Q: What does r²SCAN give for AlCr5S8 in F-43m (at 300 K)?
A: The cubic anharmonic force as a percentage of the harmonic force at classical thermal displacements is 17, the percent 4-phonon contribution to τ⁻¹ of heat-carrying phonons is 3 and the tunnelling contribution as a percentage of thermal conductivity is 1.

Task: estimate the HSE06 result for v$_{Bi}^{0}$ in YIrBi in P31m, trigonal (27-site supercell).
Answer: electronic density of states near the Fermi level (within about 0.4 eV) 0.351 states/eV per atom

Task: estimate the r²SCAN result for wurtzite MgSe in P63mc (+2% biaxial strain in the (0001) plane, other dimensions held).
Answer: min. optical phonon freq. at Γ (imag. as negative) 64.23 cm-1, mean high-frequency relative permittivity 4.231, n$_{avg}$ (long-wavelength limit, mean over directions) 2.057 and double refraction (n$_e$ − n$_o$) 0.022
In the lab, unstrained MgSe (halite type, Fm-3m) shows a refractive index of 2.48 (at 589 nm). In the lab, unstrained MgSe (rock-salt, Fm-3m) shows an electronic permittivity of 5.95.

Task: estimate the r²SCAN result for TiNi2Pt in P4/mmm.
Answer: crystal density 11.79 g cm⁻³, E$_{compound}$ − E$_{competing}$ phases -15 meV/atom, E$_{coh}$ 5.58 eV/atom and electronic DOS g(E$_F$) 0.18 per eV per atom

Q: What does r²SCAN give for Ta$_2$Cu in I4/mcm, tetragonal?
A: The L* value is 81, the redness (a*) is 2, the CIELAB b* (+ yellow, − blue) is 6 and the CIELAB chroma C* is 7.

Q: What does r2SCAN with HSE06 band edges give for ReB$_2$ on a 4H-SiC(0001) substrate (remark: this method failed its lab check)?
A: The n-SBH is 0.44 eV and the p-SBH is 2.70 eV.

Q: What does r²SCAN give for a self-trapped electron polaron in Al$_7$BN$_8$ in Cm, monoclinic (remark: the carrier may be free)?
A: The energy gain upon self-trapping is 0.32 eV, the level position below the CBM is 1.77 eV and the structural distortion energy ΔE$_{dist}$ is 1.45 eV.

Task: estimate the rev-vdW-DF2 result for Sn$_2$GeSi$_9$ in P3m1, trigonal.
Answer: enthalpy of formation 0.1 eV/atom

Q: What does r2SCAN+rVV10 give for ordered SnSe$_{0.75}$S$_{0.25}$ in P2/c, monoclinic?
A: The centre of gravity of the occupied S 3p states with respect to the Fermi energy is -3.93 eV.

Q: What does r2SCAN+rVV10 with HSE06 band edges give for Ga$_2$O$_3$(01$\bar{1}$2) [R$\bar{3}$c] grown on Ba$_3$P$_2$O$_8$(0001) [R$\bar{3}$m]?
A: The E$_v$(Ga$_2$O$_3$) - E$_v$(Ba$_3$P$_2$O$_8$) is -0.646 eV and the E$_c$(Ga$_2$O$_3$) - E$_c$(Ba$_3$P$_2$O$_8$) is -3.07 eV.

Q: What does PET-MAD-S 1.6 (machine-learned potential) give for Cs$_2$TiSe$_3$ in Cmcm, orthorhombic (biaxially strained by +2% in the (010) plane, cell otherwise fixed)?
A: The energy difference ΔE with respect to the unstrained lattice is 4.441 meV/atom and the average in-plane stress (σ$_{xx}$ + σ$_{yy}$)/2 (tensile > 0) is 0.969 GPa.

Q: What does r²SCAN give for MgTi$_5$Mn$_4$ in P4/mmm, tetragonal?
A: The average interband ε₂ between 800 and 2500 nm is 43.

Task: estimate the r2SCAN+U result for BiCoO(AsO$_4$) in P$\bar{1}$, triclinic.
Answer: magnetic moment per atom 0.0 μ_B/atom

Q: What does r²SCAN give for CaScAu$_2$Ga$_2$ in P$\bar{3}$m1, trigonal?
A: The C11 is 193 GPa, the C12 is 76.2 GPa, the C13 is 33.1 GPa, the C33 is 94.1 GPa, the C44 is 31.3 GPa and the C14 is 5.0 GPa.

Task: estimate the r2SCAN+rVV10 result for Rb$_2$LiCmI$_6$ in Fm$\bar{3}$m, cubic.
Answer: convex hull distance ΔE$_{hull}$ 51 meV/atom, E$_{coh}$ 3.17 eV/atom, crystal density 4.69 g cm⁻³, M$_{tot}$ 0.00 μB per formula unit and E$_{form}$ (SOC) -1.533 eV/atom

Q: What does r2SCAN + SOC give for Cu$_2$MoO$_4$ in Fd$\bar{3}$m, cubic (remark: The undoped crystal's own electrons and holes change the coefficient by 10 μV/K or more up to 10¹⁸ per cm³ at 600 K and up to 10²⁰ at 900 K, and the second set's often at heavier doping and lower temperature too. Those values, of which some even have their sign reversed, hang on the gap, and on giving electrons and holes the same relaxation time. r2SCAN usually makes a gap too narrow. HSE06 gives these bands a gap of 1.94 eV)?
A: The intrinsic carrier concentration at 600 K is 9e+16 per cm³ and the intrinsic carrier concentration at 900 K is 5.2e+18 per cm³.

Task: estimate the r²SCAN result for the (21-31) surface of Li2BeF4 in R-3 (ending in Li over Li and 3 F).
Answer: filled surface-state level above E$_v$ 0.65 eV and mean of the two principal surface stresses (tension positive) 0.2 N/m

Task: estimate the PET-OMat-S (machine-learned potential) result for In2Ga4PSb5 in Cm.
Answer: min. optical phonon freq. at Γ (imag. as negative) 34.38 cm-1

Task: estimate the r²SCAN result for MnTh$_2$N$_3$ in Immm, orthorhombic.
Answer: C44 125 GPa, C55 92.0 GPa and C66 97.7 GPa

Task: estimate the HSE06 result for Ba$_2$La$_2$Se$_5$(100) in Cmce, orthorhombic (outermost layer Ba, subsurface 2 Se, from the bulk band edges).
Answer: CBM depth below vacuum 1.0 eV

Task: estimate the HSE06 result for SeAt in P$\bar{1}$, triclinic.
Answer: computed energy band gap 1.3 eV

Task: estimate the r2SCAN+rVV10 result for TaMoFeCoSi2 in Pmn21.
Answer: atomic volume 13 Å3/atom

Q: What does r²SCAN give for WMnIr6 in P4/mmm?
A: The L* value is 84, the redness (a*) is -1, the CIELAB b* (+ yellow, − blue) is -1 and the CIELAB chroma C* is 1.

Task: estimate the r²SCAN result for Hf$_3$Zr$_2$Bi$_2$ in C2/m, monoclinic.
Answer: unscreened Drude plasma energy 2.53 eV, minimum unscreened plasma energy over polarizations 2.15 eV, lowest volume plasmon energy E$_p$ 17.48 eV, solar-weighted absorptance of an optically thick sample 47 %, visible light transmittance of a 10 nm film 24 % and energy width ΔE of the hyperbolic window 0.00 eV

Task: estimate the r²SCAN result for CuAl in P6/mmm.
Answer: unscreened Drude plasma energy 6.44 eV, minimum unscreened plasma energy over polarizations 5.82 eV, lowest volume plasmon energy E$_p$ 15.15 eV, negative of the ratio of the real to the imaginary part of the permittivity at 633 nm 0.71, solar-weighted absorptance of an optically thick sample 32 % and visible light transmittance of a 10 nm film 30 %

Task: estimate the HSE06 result for ferroelectric LiNbO$_3$.
Answer: computed energy band gap 5.0 eV
As measured, it has a band gap of 3.76 eV (powder, diffuse reflectance).

Task: estimate the r²SCAN result for YSc$_3$Ir$_2$ in Pmc2$_1$, orthorhombic.
Answer: average interband ε₂ between 800 and 2500 nm 30

Task: estimate the r²SCAN result for HfNiAl$_2$ in P4/mmm, tetragonal.
Answer: atomic volume 15 Å3/atom

Q: What does r²SCAN give for La$_4$MgRh in F$\bar{4}$3m, cubic (remark: metallic, and in good metals electrons carry most of the heat)?
A: The Pugh ratio (K/G) is 2.54, the compressional wave velocity is 3.29 km/s, the transverse elastic wave velocity v$_t$ is 1.67 km/s, the mean acoustic wave velocity is 1.87 km/s, the θ$_{Debye}$ is 177 K and the glass limit of κ$_{lat}$ is 0.37 W/m-K.

Task: estimate the r2SCAN+rVV10 result for SiO$_2$(01$\bar{1}$1) [P3$_2$21] on BAs(110) [F$\bar{4}$3m].
Answer: shortest distance across the interface 1.38 Å

Q: What does r²SCAN give for Sc2HfB6 in P6/mmm (remark: metallic, and in good metals electrons carry most of the heat)?
A: The electron thermal conductivity k$_e$ at 300 K (WF law) is 77 W/m-K, the Pugh ratio (K/G) is 0.97, the compressional wave velocity is 9.13 km/s, the transverse elastic wave velocity v$_t$ is 6.02 km/s, the mean acoustic wave velocity is 6.59 km/s, the θ$_{Debye}$ is 912 K and the glass limit of κ$_{lat}$ is 2.5 W/m-K.

Q: What does PET-MAD-S 1.6 (machine-learned potential) give for YAgSSe in Cmm2 (remark: without LO-TO splitting)?
A: The highest Γ-point phonon frequency is 301 cm-1.